DFT results

hybrid DFT (HSE06) predicts that AuCd-type IrMo (+1% isotropic strain within the (001) plane) has a lowest zone-center optical phonon frequency (negative if imaginary) of -76.70 1/cm.
PET-MAD-S 1.6 (machine-learned potential) gives hexagonal CuSr$_{2}$LiSb$_{2}$ (P$\bar{6}$m2, #187) a lowest zone-center optical phonon frequency (negative if imaginary) of 71.47 1/cm, a lattice thermal conductivity (κ$_{xx}$ + κ$_{yy}$ + κ$_{zz}$)/3 at 300 K of 2.944 W/(m·K), a κ$_{L}$ perpendicular to c at 300 K of 3.271 W/(m·K), a κ$_{L}$ along the c axis at 300 K of 2.290 W/(m·K) and a mean κ$_{lat}$ of the monoisotopic crystal at T = 300 K of 2.994 W/(m·K).
DFT (r2SCAN) predicts that K2Li2ThO4 (C2/m) (-1.5% biaxial strain in the (001) plane) has a lowest zone-center optical phonon frequency (negative if imaginary) of 86.48 1/cm, an average high-frequency dielectric constant of 3.061 and a n$_{avg}$ (long-wavelength limit, mean over directions) of 1.750.
DFT (r2SCAN) gives tetragonal Zn$_{2}$CdMgSe$_{4}$ (I$\bar{4}$2m, #121) a lowest zone-center optical phonon frequency (negative if imaginary) of 60.32 1/cm, a lattice thermal conductivity (κ$_{xx}$ + κ$_{yy}$ + κ$_{zz}$)/3 at 300 K of 7.561 W/(m·K), a κ$_{L}$ perpendicular to c at 300 K of 7.782 W/(m·K), a κ$_{L}$ along the c axis at 300 K of 7.120 W/(m·K) and a mean κ$_{lat}$ of the monoisotopic crystal at T = 300 K of 7.836 W/(m·K).
PET-MAD-S 1.6 (machine-learned potential) predicts that rhombohedral ZnKSH (R$\bar{3}$m, #166) has a lowest zone-center optical phonon frequency (negative if imaginary) of 60.89 1/cm.
DFT (PBEsol) predicts that monoclinic Sn$_{2}$AgCuSc$_{2}$S$_{6}$ (Cm, #8) (uniaxial strain ∥ [100]: +1%) has a lowest zone-center optical phonon frequency (negative if imaginary) of 32.22 1/cm.
DFT (r2SCAN) predicts that cubic Rh$_{6}$La$_{2}$BC (Fm$\bar{3}$m, #225) (keeping the Sm$_{2}$Rh$_{6}$BC lattice) has a lowest zone-center optical phonon frequency (negative if imaginary) of 79.07 1/cm.
PET-OMat-S (machine-learned potential) predicts that tetragonal Al$_{2}$CuCoAg$_{2}$Ti$_{2}$ (P$\bar{4}$m2, #115) has a lowest zone-center optical phonon frequency (negative if imaginary) of 51.24 1/cm.
PET-OMat-S (machine-learned potential) gives orthorhombic Al$_{2}$GaScN$_{4}$ (Cmmm, #65) a lowest zone-center optical phonon frequency (negative if imaginary) of 163.0 1/cm, a lattice thermal conductivity (κ$_{xx}$ + κ$_{yy}$ + κ$_{zz}$)/3 at 300 K of 10.77 W/(m·K) and a mean κ$_{lat}$ of the monoisotopic crystal at T = 300 K of 10.82 W/(m·K).
DFT (PBEsol) gives SrCaY2Au4Zn4 (C2/m) (+2.4% biaxial strain in the (001) plane, other dimensions held) a lowest zone-center optical phonon frequency (negative if imaginary) of 38.43 1/cm.
LC-ωPBE+SOC predicts that TlAsSe2 (R3m) has a lowest zone-center optical phonon frequency (negative if imaginary) of -134.3 1/cm.
DFT (PBEsol) predicts that LaPdIrGe2 (I-4m2) has a lowest zone-center optical phonon frequency (negative if imaginary) of 92.32 1/cm, a phonon-limited in-plane resistivity ρ$_{ab}$ at 300 K of 70.62 μΩ cm, a phonon-induced electrical resistivity in the c direction at 300 K of 62.93 μΩ cm, a λ$_{e}$-ph of 0.690 and a conduction-electron mean free path at 300 K of 2.851 nm.
rev-vdW-DF2 predicts that 3R-WS$_{2}$ (uniaxial strain ∥ [1$\bar{1}$00]: -1.2%) has a lowest zone-center optical phonon frequency (negative if imaginary) of 291.1 1/cm, a lattice thermal conductivity (κ$_{xx}$ + κ$_{yy}$ + κ$_{zz}$)/3 at 300 K of 122.4 W/(m·K), a κ$_{L}$ perpendicular to c at 300 K of 182.2 W/(m·K) and a mean κ$_{lat}$ of the monoisotopic crystal at T = 300 K of 166.6 W/(m·K). In experiments on unstrained WS2 (P63/mmc), the thermal conductivity is 53 W/(m K) (bilayer) and the thermal conductivity is 124 W/(m K) (in the basal plane, 295 K).
hybrid DFT (HSE06) predicts that monoclinic Ta$_{3}$W$_{2}$ (C2/m, #12) has a lowest zone-center optical phonon frequency (negative if imaginary) of 108.0 1/cm.
DFT (PBEsol) gives AlNbO4 (I-4m2) (-1% biaxial strain in the (001) plane) a lowest zone-center optical phonon frequency (negative if imaginary) of 176.5 1/cm, a lattice thermal conductivity (κ$_{xx}$ + κ$_{yy}$ + κ$_{zz}$)/3 at 300 K of 13.42 W/(m·K), a κ$_{L}$ perpendicular to c at 300 K of 15.76 W/(m·K), a κ$_{L}$ along the c axis at 300 K of 8.733 W/(m·K) and a mean κ$_{lat}$ of the monoisotopic crystal at T = 300 K of 13.43 W/(m·K). As measured, unstrained AlNbO4 (C2/m) has a thermal conductivity of 2 W/(m K) (polycrystal, 90.6% dense, 298 K, laser flash with DSC heat capacity).
DFT (r2SCAN) predicts that Ba2LaS3 (P-3m1) (on the lattice of Ca2LaS3) has a lowest zone-center optical phonon frequency (negative if imaginary) of 109.7 1/cm.